Calculations on PtAu2Sn3 (No. 167) with r2SCAN meta-GGA yield a reflectance dip wavelength of 740 nm and a dip reflectance of 67 %.

With r²SCAN+rVV10 with HSE06 band edges, we obtain for interstitial Cr (Cr_i) in indium monophosphide (remark: further charges may be stable) a (2+/+) CTL above the VBM of 0.23 eV and a (2+/+) CTL below the CBM of 1.18 eV.

Calculations on In on the Cd site (In_Cd) in AgCdInS3 (No. 8) with DD-RSH-CAM yield a (+/0) CTL above the VBM of 1.70 eV and a (+/0) CTL below the CBM of 0.02 eV.

With TASK, we obtain for Fe2AlB2 MAB phase a magnetic moment of 0.63 Bohr magnetons per atom. Experiment gives Fe2AlB2 (Cmmm) a saturation moment per atom of 0.5 μB (orthorhombic AlFe2B2 type, powder, SQUID magnetometry).

Calculations on RbTbSe2 (No. 166) with vdW-DF-cx yield a ΔH_f of -1.78 eV atom⁻¹.

With r2SCAN meta-GGA, we obtain for a (010)-oriented Cu2GaSe2S surface (No. 9) (outermost layer Cu, subsurface GaSeS) an E_surf of 0.54 J m-2.

With r2SCAN meta-GGA, we obtain for Cs3RbLi2P2 (No. 6) (uniaxially strained by +3% along [100], zero transverse strain) a calculated bandgap energy of 1.33 eV.

Calculations on Ti3C (No. 167) (at the lattice parameters of Ti3O) with HSE06 hybrid DFT yield a frequency of the lowest Γ-point optical mode (negative values denote imaginary frequencies) of -159.9 cm-1.

With r²SCAN+D3(BJ), we obtain for SnW2O8 (No. 164) a ΔH_f of -2.10 eV atom⁻¹.

Calculations on Cs2TlCrI6 (No. 225) with r²SCAN+U+rVV10 yield an energy above the hull (EAH) of 33 meV atom⁻¹, a density ρ of 4.98 g/cm³ and a heat of formation with spin-orbit effects included of -1.053 eV atom⁻¹.

Calculations on ScAgPo2 (No. 164) with r²SCAN+rVV10 yield a mean atomic volume of 28.2 Å3/atom.

With r²SCAN+rVV10, we obtain for K3AlP2 (No. 2) a Pugh ratio (K/G) of 2.03, a longitudinal acoustic velocity of 4.31 km/s, a transverse speed of sound of 2.35 km/s, an average acoustic velocity of 2.62 km/s, a Debye characteristic temperature of 254 K and a κ_L,min of 0.53 W/m·K.